According to r2SCAN, iridium has a volume of 14.2 Å³ per atom. Measurements on it find a volume of 14.15 Å³/atom (diffraction).
At the PBE level, Ce2Sc2Si2N (I4/mmm) shows a volume of 20.8 Å³ per atom.
According to PBEsol, cesium silver antimony chloride double perovskite (pressurized to 4 GPa) has a volume of 26.7 Å³ per atom. Experimentally, Cs2AgSbCl6 (Fm-3m) at ambient pressure has a volume of 30.32 Å³/atom (213 K, diffraction).
At the PBE+D3 level, BiSbTe3 (C2/m) shows a volume of 34.0 Å³ per atom.
At the r²SCAN+rVV10 level, WPoOCl6 (C2) shows a volume of 26.0 Å³ per atom.
At the PBE level, dolomite (CaMgC2O6) shows a volume of 11.0 Å³ per atom. Measurements on it find a volume of 10.69 Å³/atom (diffraction).
According to PBE, ZrTi2 (P6_3/mmc) has a volume of 19.5 Å³ per atom.
At the r²SCAN+rVV10 level, Nb3Te (Pm-3n) shows a volume of 18.1 Å³ per atom.
At the PBE level, Ta3VO6 (P1) shows a volume of 13.2 Å³ per atom.
According to PBE, rock-salt potassium iodide has a volume of 46.2 Å³ per atom. Measurements on it find a volume of 44.09 Å³/atom (diffraction).
According to PBE, Pb5S2I6 (C2/m) has a volume of 39.0 Å³ per atom. In experiments on it, the volume is 35.26 Å³/atom (diffraction).
At the r2SCAN level, Na2HgO2 (I4/mmm) ((001) in-plane biaxial strain of -3%) shows a volume of 14.4 Å³ per atom. In experiments on unstrained Na2HgO2 (I4/mmm), the volume is 15.49 Å³/atom (diffraction).
At the r²SCAN+rVV10 level, U2NSe2 (Pnma) shows a volume of 22.8 Å³ per atom.
According to r²SCAN+rVV10, Ga7Sb5Se2I2 (Imm2) has a volume of 30.0 Å³ per atom.
At the PET-OMAD-S (machine-learned potential) level, BNO4 (I-4) shows a volume of 8.1 Å³ per atom.
At the r²SCAN+rVV10 level, RaBa2Br6 (Immm) shows a volume of 38.4 Å³ per atom.
At the r²SCAN+rVV10 level, TaSiI4Cl4 (Pm) shows a volume of 35.1 Å³ per atom.
At the r2SCAN level, Sr4TiRu3O12 (P2_1/c) shows a volume of 12.1 Å³ per atom.
At the PET-OMAD-S (machine-learned potential) level, Cu4I3Br (P-43m) shows a volume of 25.2 Å³ per atom.
At the r²SCAN0 level, BeCO3 (Pma2) shows a volume of 10.0 Å³ per atom.
According to r2SCAN, YPt2Si2 (I4/mmm) has a volume of 17.1 Å³ per atom.
According to PBEsol, Lu3AlO6 (R-3) has a volume of 12.3 Å³ per atom.
According to r²SCAN+D4, C8H6O4S2 (P-1) has a volume of 11.1 Å³ per atom.
At the PBEsol level, TaSiC2 (R3m) shows a volume of 12.1 Å³ per atom.